DFT results

hexagonal LiBH4 (P63mc) by DFT (r2SCAN) → volume 9.1 Å³ per atom
α-Mn2O3 (Pbca, #61) by SCAN → volume 10.3 Å³ per atom [experimental value: volume = 10.44 Å³/atom (diffraction)]
V4Si4O13 (P-1, #2) by r²SCAN+U → volume 11.2 Å³ per atom
Ta6AlGaP (P-6, #174) by hybrid DFT (HSE06) → volume 16.6 Å³ per atom